Computed values

Task: estimate the self-consistent phonons (a learned potential corrected by r2SCAN, on DFT's structure as the potential relaxed it when warm) result for Sc2SbS (R-3m) (temperature: 300).
Answer: vibrational entropy at 300 K by SCPH in a potential corrected to r2SCAN 123.2 J/(mol K), lowest temperature of dynamical stability from SCPH with an r2SCAN-corrected MLIP 0.0 K and degree of anharmonicity σ at 300 K from SCPH with a machine-learned potential corrected to r2SCAN, neglecting zero-point vibrations 0.21

Task: estimate the self-consistent phonons (a learned potential corrected by r2SCAN, on DFT's structure as the potential relaxed it when warm) result for Ag2Ga2SeS3 (C2).
Answer: vibrational entropy at 300 K by SCPH in a potential corrected to r2SCAN 286.4 J/(mol K), vibrational contribution to the free energy at 300 K by SCPH with an interatomic potential corrected to the r2SCAN level -27.8 meV per atom, SCPH atomic volume at 300 K using an r2SCAN-corrected potential 22.47 Å³ per atom and anharmonicity measure σ at 300 K from SCPH with an r2SCAN-corrected potential 0.275

Q: What does self-consistent phonons (a learned potential corrected by r2SCAN, on DFT's structure as the potential relaxed it when warm) give for LiTiO2 (I41/amd) (temperature: 300)?
A: The vibrational entropy at 300 K by SCPH in a potential corrected to r2SCAN is 58.4 J/(mol K), the lowest temperature of dynamical stability from SCPH with an r2SCAN-corrected MLIP is 0.0 K and the degree of anharmonicity σ at 300 K from SCPH with a machine-learned potential corrected to r2SCAN, neglecting zero-point vibrations is 0.23.

Experiment gives KNbS2 (P63/mmc) a volume of 19.65 Å³/atom (diffraction).
Task: estimate the self-consistent phonons (a learned potential corrected by r2SCAN, on DFT's structure as the potential relaxed it when warm) result for KNbS2 (R3m).
Answer: vibrational entropy at 300 K by SCPH in a potential corrected to r2SCAN 104.0 J/(mol K), vibrational contribution to the free energy at 300 K by SCPH with an interatomic potential corrected to the r2SCAN level 5.2 meV per atom, SCPH atomic volume at 300 K using an r2SCAN-corrected potential 20.36 Å³ per atom and anharmonicity measure σ at 300 K from SCPH with an r2SCAN-corrected potential 0.16

Task: estimate the self-consistent phonons (a learned potential corrected by r2SCAN, on DFT's structure as the potential relaxed it when warm) result for Li5BO4 (Pmmn) (temperature: 300).
Answer: vibrational entropy at 300 K by SCPH in a potential corrected to r2SCAN 107 J/(mol K), lowest temperature of dynamical stability from SCPH with an r2SCAN-corrected MLIP 0.0 K and degree of anharmonicity σ at 300 K from SCPH with a machine-learned potential corrected to r2SCAN, neglecting zero-point vibrations 0.22